Computed values

| Crystal | Space group | Case | Theory | Remark | Result | experiment |
|---|---|---|---|---|---|---|
| TlPTeO5 | P-1 | at 300 K | r²SCAN | - | phonon thermal conductivity along the a axis 1.6 W/mK; b-direction phonon thermal conductivity kph 0.70 W/mK; κL,c 0.78 W/mK | - |
| La4SiO8 | Pnma | at 300 K | r²SCAN | - | phonon thermal conductivity 2.2 W/mK; κ_lat without phonon-isotope scattering 2.2 W/mK; lattice thermal conductivity at a crystallite size of 100 nm 1.8 W/mK; thermal diffusivity α (lattice only) 1.0 mm²/s; isochoric heat capacity Cv 2.13 MJ/(m³ K); heat-capacity-weighted anharmonic phonon linewidth as a percentage of frequency 2.3 | - |
| CrUSe₃ | Pnma | temp. 600 K | r²SCAN | - | phonon thermal conductivity 0.64 W/mK; κ_lat without phonon-isotope scattering 0.64 W/mK; lattice thermal conductivity at a crystallite size of 100 nm 0.58 W/mK; thermal diffusivity α (lattice only) 0.35 mm²/s; isochoric heat capacity Cv 1.80 MJ/(m³ K); heat-capacity-weighted anharmonic phonon linewidth as a percentage of frequency 5.9 | - |
| BaSnP₂Se₈ | P3̄ | temp. 300 K | r²SCAN+rVV10 | - | phonon thermal conductivity 0.49 W/mK; κ_lat without phonon-isotope scattering 0.49 W/mK; lattice thermal conductivity at a crystallite size of 100 nm 0.46 W/mK; thermal diffusivity α (lattice only) 0.34 mm²/s; isochoric heat capacity Cv 1.47 MJ/(m³ K); heat-capacity-weighted anharmonic phonon linewidth as a percentage of frequency 6.0 | - |
| CaSn₂O₃ | Pnma | temp. 300 K | r²SCAN+rVV10 | - | phonon thermal conductivity along the a axis 10 W/mK; b-direction phonon thermal conductivity kph 2.5 W/mK; κL,c 5.5 W/mK | - |
| GdCrO₃ (gadolinium chromite) | Pnma | temp. 300 K | r²SCAN+U | - | phonon thermal conductivity along the a axis 9.2 W/mK; b-direction phonon thermal conductivity kph 9.6 W/mK; κL,c 9.6 W/mK | - |
| Sr₂NF (strontium nitride fluoride) | R3̄m | temp. 300 K | r²SCAN | - | phonon thermal conductivity along the a axis 3.1 W/mK; b-direction phonon thermal conductivity kph 3.1 W/mK; κL,c 1.2 W/mK | - |
| RbV₅S₈ | Cm | temp. 300 K | r²SCAN | - | phonon thermal conductivity along the a axis 3.0 W/mK; b-direction phonon thermal conductivity kph 7.1 W/mK; κL,c 2.8 W/mK | - |
| Sr₃Ga₂O₆ | I4/mmm | temp. 300 K | r²SCAN | - | phonon thermal conductivity along the a axis 6.2 W/mK; b-direction phonon thermal conductivity kph 6.2 W/mK; κL,c 4.5 W/mK | - |
| scheelite-type europium orthovanadate | - | temp. 300 K | r²SCAN | - | phonon thermal conductivity 6.3 W/mK; κ_lat without phonon-isotope scattering 6.3 W/mK; lattice thermal conductivity at a crystallite size of 100 nm 4.3 W/mK; thermal diffusivity α (lattice only) 2.5 mm²/s; isochoric heat capacity Cv 2.54 MJ/(m³ K); heat-capacity-weighted anharmonic phonon linewidth as a percentage of frequency 1.6 | - |
| ZnSiAs₂ (zinc silicon arsenide) | R3m | temp. 300 K | r²SCAN | metallic, and in good metals electrons carry most of the heat; the lattice part leaves out scattering by electrons, so may be too high | phonon thermal conductivity 17 W/mK; κ_lat without phonon-isotope scattering 18 W/mK; lattice thermal conductivity at a crystallite size of 100 nm 7.9 W/mK; thermal diffusivity α (lattice only) 10 mm²/s; isochoric heat capacity Cv 1.73 MJ/(m³ K); heat-capacity-weighted anharmonic phonon linewidth as a percentage of frequency 1.1 | ZnSiAs2 (I-42d): thermal conductivity = 14 W/(m K) (300 K) |
| Li₂BaMg(PO₄)₂ | P3̄ | temp. 300 K | r²SCAN | - | phonon thermal conductivity 3.1 W/mK; κ_lat without phonon-isotope scattering 3.1 W/mK; lattice thermal conductivity at a crystallite size of 100 nm 2.3 W/mK; thermal diffusivity α (lattice only) 1.2 mm²/s; isochoric heat capacity Cv 2.52 MJ/(m³ K); heat-capacity-weighted anharmonic phonon linewidth as a percentage of frequency 3.2 | - |
| Nd3GaO6 | Cmc21 | at 600 K | r²SCAN | - | phonon thermal conductivity 2.5 W/mK; κ_lat without phonon-isotope scattering 2.5 W/mK; lattice thermal conductivity at a crystallite size of 100 nm 1.9 W/mK; thermal diffusivity α (lattice only) 0.95 mm²/s; isochoric heat capacity Cv 2.62 MJ/(m³ K); heat-capacity-weighted anharmonic phonon linewidth as a percentage of frequency 4.6 | - |
| ZrGeTe4 | Cmc21 | at 600 K | r²SCAN+rVV10 | - | phonon thermal conductivity 1.8 W/mK; κ_lat without phonon-isotope scattering 1.8 W/mK; lattice thermal conductivity at a crystallite size of 100 nm 1.3 W/mK; thermal diffusivity α (lattice only) 1.3 mm²/s; isochoric heat capacity Cv 1.37 MJ/(m³ K); heat-capacity-weighted anharmonic phonon linewidth as a percentage of frequency 3.0 | - |
| Ba2YAlO5 | P21/c | at 600 K | r²SCAN | - | phonon thermal conductivity 1.3 W/mK; κ_lat without phonon-isotope scattering 1.3 W/mK; lattice thermal conductivity at a crystallite size of 100 nm 1.2 W/mK; thermal diffusivity α (lattice only) 0.52 mm²/s; isochoric heat capacity Cv 2.42 MJ/(m³ K); heat-capacity-weighted anharmonic phonon linewidth as a percentage of frequency 7.7 | - |
| NiFeS₄ | P2₁/c | temp. 300 K | r²SCAN | - | phonon thermal conductivity 18 W/mK; κ_lat without phonon-isotope scattering 18 W/mK; lattice thermal conductivity at a crystallite size of 100 nm 11 W/mK; thermal diffusivity α (lattice only) 7.1 mm²/s; isochoric heat capacity Cv 2.48 MJ/(m³ K); heat-capacity-weighted anharmonic phonon linewidth as a percentage of frequency 0.44 | - |
| Ni₅O₆ | C2/m | temp. 600 K | r²SCAN+U | - | phonon thermal conductivity along the a axis 5.6 W/mK; b-direction phonon thermal conductivity kph 5.7 W/mK; κL,c 5.5 W/mK | - |
| La2WO6 | P212121 | at 300 K | r²SCAN | - | phonon thermal conductivity 2.3 W/mK; κ_lat without phonon-isotope scattering 2.3 W/mK; lattice thermal conductivity at a crystallite size of 100 nm 1.7 W/mK; thermal diffusivity α (lattice only) 1.1 mm²/s; isochoric heat capacity Cv 2.21 MJ/(m³ K); heat-capacity-weighted anharmonic phonon linewidth as a percentage of frequency 2.7 | - |
| Al2Se2S | C2/m | at 300 K | r²SCAN+rVV10 | - | phonon thermal conductivity along the a axis 1.1 W/mK; b-direction phonon thermal conductivity kph 7.9 W/mK; κL,c 6.7 W/mK | - |
| YCoTeO₆ | P3̄1c | temp. 300 K | r²SCAN+U | - | phonon thermal conductivity 14 W/mK; κ_lat without phonon-isotope scattering 14 W/mK; lattice thermal conductivity at a crystallite size of 100 nm 8.5 W/mK; thermal diffusivity α (lattice only) 5.7 mm²/s; isochoric heat capacity Cv 2.50 MJ/(m³ K); heat-capacity-weighted anharmonic phonon linewidth as a percentage of frequency 0.71 | - |
| MgZnPtO4 | Imma | at 600 K | r²SCAN | - | phonon thermal conductivity along the a axis 12 W/mK; b-direction phonon thermal conductivity kph 20 W/mK; κL,c 12 W/mK | - |
| BaSeO3 | P21/m | at 300 K | r²SCAN | - | phonon thermal conductivity along the a axis 2.4 W/mK; b-direction phonon thermal conductivity kph 1.9 W/mK; κL,c 1.8 W/mK | - |
| Ag3Cu3P2S8 | P1 | at 300 K | r²SCAN | - | phonon thermal conductivity 0.60 W/mK; κ_lat without phonon-isotope scattering 0.60 W/mK; lattice thermal conductivity at a crystallite size of 100 nm 0.48 W/mK; thermal diffusivity α (lattice only) 0.31 mm²/s; isochoric heat capacity Cv 1.93 MJ/(m³ K); heat-capacity-weighted anharmonic phonon linewidth as a percentage of frequency 6.2 | - |
| ZnCo₃F₈ | C222 | temp. 300 K | r²SCAN+U | - | phonon thermal conductivity 4.3 W/mK; κ_lat without phonon-isotope scattering 4.3 W/mK; lattice thermal conductivity at a crystallite size of 100 nm 3.3 W/mK; thermal diffusivity α (lattice only) 1.6 mm²/s; isochoric heat capacity Cv 2.72 MJ/(m³ K); heat-capacity-weighted anharmonic phonon linewidth as a percentage of frequency 3.4 | - |
| MgMn₅Se₆ | C2/m | temp. 300 K | r²SCAN | - | phonon thermal conductivity along the a axis 3.5 W/mK; b-direction phonon thermal conductivity kph 2.9 W/mK; κL,c 3.4 W/mK | - |
| MgTiTeO₆ | P3̄1c | temp. 600 K | r²SCAN | - | phonon thermal conductivity 3.6 W/mK; κ_lat without phonon-isotope scattering 3.6 W/mK; lattice thermal conductivity at a crystallite size of 100 nm 2.9 W/mK; thermal diffusivity α (lattice only) 1.1 mm²/s; isochoric heat capacity Cv 3.38 MJ/(m³ K); heat-capacity-weighted anharmonic phonon linewidth as a percentage of frequency 4.9 | - |
| Mg₂MnSc₂S₆ | C2/m | temp. 300 K | r²SCAN | - | phonon thermal conductivity 2.8 W/mK; κ_lat without phonon-isotope scattering 2.8 W/mK; lattice thermal conductivity at a crystallite size of 100 nm 2.1 W/mK; thermal diffusivity α (lattice only) 1.5 mm²/s; isochoric heat capacity Cv 1.94 MJ/(m³ K); heat-capacity-weighted anharmonic phonon linewidth as a percentage of frequency 3.2 | - |
| AgCrOF₄ | P1̄ | temp. 300 K | r²SCAN+U | metallic, and in good metals electrons carry most of the heat; the lattice part leaves out scattering by electrons, so may be too high | phonon thermal conductivity along the a axis 4.2 W/mK; b-direction phonon thermal conductivity kph 2.3 W/mK; κL,c 3.5 W/mK | - |
| CsW3Cl9 | P-3 | at 300 K | r²SCAN+U+rVV10 | - | phonon thermal conductivity along the a axis 0.69 W/mK; b-direction phonon thermal conductivity kph 0.69 W/mK; κL,c 0.57 W/mK | - |
| Na₂TeO₄ (sodium tellurate) | Pbcn | temp. 300 K | r²SCAN | - | phonon thermal conductivity 1.4 W/mK; κ_lat without phonon-isotope scattering 1.4 W/mK; lattice thermal conductivity at a crystallite size of 100 nm 1.3 W/mK; thermal diffusivity α (lattice only) 0.57 mm²/s; isochoric heat capacity Cv 2.47 MJ/(m³ K); heat-capacity-weighted anharmonic phonon linewidth as a percentage of frequency 4.8 | - |
| Sc₃GaO₆ | Cmc2₁ | temp. 300 K | r²SCAN | - | phonon thermal conductivity 4.5 W/mK; κ_lat without phonon-isotope scattering 4.5 W/mK; lattice thermal conductivity at a crystallite size of 100 nm 3.5 W/mK; thermal diffusivity α (lattice only) 1.6 mm²/s; isochoric heat capacity Cv 2.82 MJ/(m³ K); heat-capacity-weighted anharmonic phonon linewidth as a percentage of frequency 2.4 | - |
| SrCaGe | Pnma | temp. 300 K | r²SCAN | - | phonon thermal conductivity along the a axis 1.7 W/mK; b-direction phonon thermal conductivity kph 1.9 W/mK; κL,c 1.9 W/mK | - |